Computed values

VWIn (P3m1)
functional: HSE
DOS near EF (about ±0.2 eV): 0.162 states/eV per atom
average electron speed at the Fermi level: 6.413 10⁵ m/s

MgAl2O4 (R3m)
functional: r²SCAN
cell volume per atom: 9.7 A^3/atom
lab value: MgAl2O4 (Fd-3m): volume 9.45 Å³/atom (diffraction)

Al3P2As (P-4m2), at 1 GPa
functional: r²SCAN
wavenumber of the lowest-lying optical phonon at the Brillouin zone centre (negative if imaginary): 81.26 cm-1
average lattice thermal conductivity at 300 K: 49.97 W m⁻¹ K⁻¹
κL (⊥ c, 300 K): 59.39 W m⁻¹ K⁻¹
c-axis lattice thermal conductivity at 300 K: 31.12 W m⁻¹ K⁻¹
lattice thermal conductivity (κxx + κyy + κzz)/3 at 300 K with one isotope per element: 49.97 W m⁻¹ K⁻¹

BaIrAl3 (Imma)
functional: r²SCAN
ε″ (interband, 0.5 eV): 19
ε″ (interband, 0.75 eV): 16
ε″ (interband, 1 eV): 17
ε″ (interband, 1.25 eV): 22
ε″ (interband, 1.5 eV): 18
ε″ (interband, 2 eV): 18

TeSe2 (C2)
functional: r²SCAN+rVV10
bulk elastic modulus: 22 GPa

spinel Fe2GeO4, on the r2SCAN+U structure
functional: PBEsol with its own U and V
m_spin(Fe): 3.46 μ_B
lab value: ordered moment 4.05 μB (for Fe, 1.8 K, neutron powder diffraction)

LiScBi (F-43m)
functional: r²SCAN
bulk elastic modulus: 49 GPa

NdAgAs2 (Pnma)
functional: r²SCAN
reflectance at 450 nm: 48 %
reflectance at 550 nm: 46 %
reflectance at 633 nm: 46 %
reflectance at 650 nm: 46 %

CdMn2Br6 (P-31m)
functional: r²SCAN+U+rVV10
G-modulus: 11.1 GPa
elastic modulus: 28.4 GPa
Poisson ratio: 0.28
density: 4.70 g/cm³
hydrostatic bulk modulus: 19.3 GPa
elastic anisotropy (universal index): 2.2

InScZnO4 (R3m)
functional: revTPSS
me*: 0.25 mₑ

NbMo3S8 (R3m)
functional: HSE06+D3(BJ)
formation enthalpy: -1.12 eV atom⁻¹

chalcopyrite CuGaTe2
functional: optB88-vdW
cell length a: 6.092 Å
unit-cell edge length c: 12.162 Å
lab value: a = 6.013, c = 11.92 Å (chalcopyrite)

C12H18Br4 (Cc), Se at the Br position, site 4a at 0.29 0.46 0.64
functional: r²SCAN+rVV10 with HSE06 band edges
ZPL position for hole capture by a center of charge -1: 2.81 eV
dFC (hole capture, initial charge state -1): 0.21 eV
average vibrational quantum for hole capture by a center of charge -1: 84 meV
classical hole capture barrier (q = -1): 8.15 eV
emission peak energy for radiative hole capture in charge state -1: 2.60 eV
full width at half maximum of the emission band at 300 K for hole capture at charge -1: 0.32 eV

CrPO4·H2O (C2/c)
functional: r²SCAN+U
convex hull distance ΔE_hull: 0.0 meV/atom
density: 3.29 g/cm³

PbSnTe2 (R3m), V on Sn's site, in the growth that favours it most
functional: r²SCAN+rVV10 with HSE06 band edges
formation energy (EF = Eg/2): 0.41 eV

Y6Pt2Sn (Immm)
functional: r²SCAN
ρλ along the worst axis: 57.4 ×10⁻¹⁶ Ω m²

MnIrPd6 (Fm-3m)
functional: r²SCAN
bandgap calculated with spin–orbit coupling (SOC): 0.00 eV

CdZn3Te4 (P-4m2)
functional: r²SCAN+D4
static dielectric constant ε0: 10.5

BaF3 (P21/m)
functional: r²SCAN
G-modulus: 21.5 GPa
elastic modulus: 56.4 GPa
Poisson ratio: 0.31
density: 5.23 g/cm³
hydrostatic bulk modulus: 45.5 GPa
elastic anisotropy (universal index): 2.7

Tb2ZnMnO6 (P21/c)
functional: r²SCAN+U
remark: 4f levels left out
convex hull distance ΔE_hull: 0.0 meV/atom
density: 8.03 g/cm³
M_tot (excl. 4f): 3 μB per formula unit

tetragonal AlInP2(112) [zincblende (110)]/tetragonal InGaAs2(100) [zincblende (110)] heterostructure, fit 4
functional: r²SCAN+rVV10 with HSE06 band edges
remark: not checked against measurements
valence band offset Ev(AlInP2) − Ev(InGaAs2): -0.89 eV
conduction band offset Ec(AlInP2) − Ec(InGaAs2): 0.74 eV

BaCaZr2O6 (Imm2)
functional: r²SCAN
index of refraction for a-polarized light: 2.096
index of refraction for b-polarized light: 2.096
nc: 2.094

YbMgSn (P-62m), n-type carriers
functional: r²SCAN+SOC
remark: The undoped crystal's own electrons and holes change the coefficient by 10 μV/K or more up to 10²⁰ per cm³ at 300 K, up to 10²¹ at 600 K and up to 10²¹ at 900 K, and the second set's often at heavier doping and lower temperature too. Those values hang on the overlap, and on giving electrons and holes the same relaxation time. r2SCAN can close a real gap
(PF/τ)_max (300 K, abs(S) ≥ 100 μV/K): 34 ×10¹⁰ W/(m K² s)

ordered NiGe1.5Si0.5 (Aem2), at 3 GPa
functional: r²SCAN
DOS near EF (about ±0.4 eV): 0.332 states/eV per atom